DFT results

In the lab, Si (phase not stated) shows a smallest direct gap of 3.4 eV (4.2 K, at the Γ point). Within GW (G₀W₀@PBE), hexagonal diamond silicon in P6$_{3}$/mmc, no. 194 is found to have a theoretical smallest direct gap of 1.649 eV. Within PBE0, LiScS$_{2}$ in R$\bar{3}$m, no. 166 (+2.25% uniaxial strain along [1-100], other dimensions held) is found to have a theoretical smallest direct gap of 4.265 eV. Within GLLB-SC, ordered Sn$_{0.1}$Si$_{0.4}$Ge$_{0.5}$ in Cm, no. 8 is found to have a theoretical smallest direct gap of 0.861 eV. Ga$_{2}$AlBN$_{4}$ in P$\bar{4}$2m, no. 111 was studied in r2SCANh, where its theoretical smallest direct gap equals 4.141 eV. In experiments on Cd0.5Zn0.5S0.5Se0.5 (wurtzite, P63mc), the band gap is 2.45 eV (film, 300 K, optical transmission). ordered Cd$_{0.5}$Zn$_{0.5}$S$_{0.5}$Se$_{0.5}$ in P3m1, no. 156 was studied in GW (G₀W₀@PBE), where its theoretical smallest direct gap equals 1.381 eV. Experimentally, unstrained MgSiO3 (enstatite, Pbca) has a band gap of 8.8 eV (300 K, normal-incidence specular reflectance). clinoenstatite (magnesium metasilicate) in P2$_{1}$/c, no. 14 (+1.6% biaxial strain in the (010) plane, other dimensions held) was studied in mBJ, where its theoretical smallest direct gap equals 6.934 eV. Within WC, ordered Ge$_{0.25}$Si$_{0.75}$ in P3m1, no. 156 (+0.8% biaxial strain in the (0001) plane) is found to have a theoretical smallest direct gap of 0.497 eV. Within GW (G₀W₀@LDA), KNbSe$_{3}$ in R3m, no. 160 is found to have a theoretical smallest direct gap of 1.259 eV. ordered Mg$_{0.5}$Zn$_{0.5}$Se in P3m1, no. 156 was studied in DFT (PBEsol), where its theoretical smallest direct gap equals 1.577 eV. InBNP in P3m1, no. 156 was studied in hybrid DFT (HSE06), where its theoretical smallest direct gap equals 0.698 eV. Experiment gives unstrained Cs2SnCl6 (vacancy-ordered double perovskite, Fm-3m) a band gap of 3.9 eV. Within GW (G₀W₀@PBE), vacancy-ordered double perovskite cesium tin(IV) chloride in Fm$\bar{3}$m, no. 225 (+1% biaxial strain in the (001) plane) is found to have a theoretical smallest direct gap of 5.247 eV. Within HSE06@PBE, NaAuClI in Pmm2, no. 25 is found to have a theoretical smallest direct gap of 2.231 eV. Experiment gives unstrained ZnS (β, zincblende, F-43m) a band gap of 3.84 eV. cubic zinc sulphide (+1.5% uniaxial strain along [111]) was studied in DFT (PBEsol), where its theoretical smallest direct gap equals 2.014 eV. Experiment gives GeSe2 (P21/c) a band gap of 2.74 eV (at an unstated temperature). germanium diselenide (GeSe$_{2}$) in Fdd2, no. 43 was studied in PBE0@PBE, where its theoretical smallest direct gap equals 3.034 eV. Within DFT (PBEsol), ordered TiPtGe$_{0.5}$Si$_{0.5}$ in P$\bar{4}$m2, no. 115 (+2.25% shear strain between [001] and [110]) is found to have a theoretical smallest direct gap of 0.807 eV. Within hybrid DFT (HSE06), ordered Ga$_{1.5}$Al$_{1.5}$Sb$_{1.5}$As$_{0.5}$Bi in Cm, no. 8 (at 1.5 GPa) is found to have a theoretical smallest direct gap of 0.848 eV. Experiment gives InN (P63mc) a band gap of 0.7 eV (approximate). rock-salt indium(III) nitride was studied in AM05 (remark: doubtful: the gap is so narrow that the bands may be crossed or inverted), where its theoretical smallest direct gap equals 0.909 eV. Experiment gives SiC (cubic, F-43m) a smallest direct gap of 6.0 eV (300 K). 2H-silicon carbide was studied in DFT (PBEsol), where its theoretical smallest direct gap equals 3.871 eV. In the lab, unstrained SnS2 (P-3m1) shows a smallest direct gap of 2.88 eV (optical measurement). 2H-tin(IV) sulfide in P$\bar{3}$m1, no. 164 (-2.25% uniaxial strain along [1-100]) was studied in GW (G₀W₀@PBE), where its theoretical smallest direct gap equals 2.557 eV. Within mBJ, jadeite (NaAlSi$_{2}$O$_{6}$) (-1.5% biaxial strain in the (001) plane) is found to have a theoretical smallest direct gap of 7.945 eV. Within RPBE, cubic SrZrO3 in Pm-3m (at 6 GPa) is found to have a theoretical smallest direct gap of 3.710 eV. Within PBE0@PBE, α-germanium monotelluride (+3% biaxial strain in the (11-20) plane) is found to have a theoretical smallest direct gap of 1.397 eV. In experiments on CdSe (F-43m), the band gap is 1.7 eV (zincblende, 300 K). Within hybrid DFT (HSE06), sphalerite-type cadmium selenide is found to have a theoretical smallest direct gap of 1.237 eV. As measured, BP (F-43m) has a smallest direct gap of 4.25 eV (film, photo- and electroreflectance). zinc-blende boron phosphide in F$\bar{4}$3m, no. 216 (-1.5% uniaxial strain along [110]) was studied in PBEsol+D3(BJ), where its theoretical smallest direct gap equals 3.163 eV. An isolated sheet of molybdenum disulphide (MoS$_{2}$) was studied in HSE06@PBE, where its theoretical smallest direct gap equals 2.387 eV. Within r2SCAN+D3(BJ), TiZrS4 in P-3m1 (-2.4% biaxial strain in the (0001) plane) is found to have a theoretical smallest direct gap of 0.704 eV. Li$_{2}$CuSb in F$\bar{4}$3m, no. 216 (+2% uniaxial strain along [111], other dimensions held) was studied in GW (G₀W₀@PBE), where its theoretical smallest direct gap equals 1.262 eV. Within B3LYP, the (11$\bar{2}$0) facet of Al$_{2}$AsBi in P3m1, no. 156 (8.6 Å film) is found to have a theoretical smallest direct gap of 2.129 eV. Experimentally, In0.75Al0.25P (alloy, P63mc) has a band gap of 2.05 eV (nanostructure, 300 K, cathodoluminescence). Within GW (G₀W₀@PBE), ordered In$_{0.75}$Al$_{0.25}$P in P3m1, no. 156 is found to have a theoretical smallest direct gap of 1.758 eV. Sc$_{2}$BiAlO$_{6}$ in P$\bar{6}$m2, no. 187 was studied in r2SCAN0, where its theoretical smallest direct gap equals 4.122 eV. Within PBE0, ordered Sc$_{0.5}$In$_{0.5}$N in P4/mmm, no. 123 (+1.2% shear strain between [001] and [110]) is found to have a theoretical smallest direct gap of 2.794 eV. Within HSE06@PBE, SnSi$_{5}$ in I$\bar{4}$m2, no. 119 is found to have a theoretical smallest direct gap of 0.845 eV.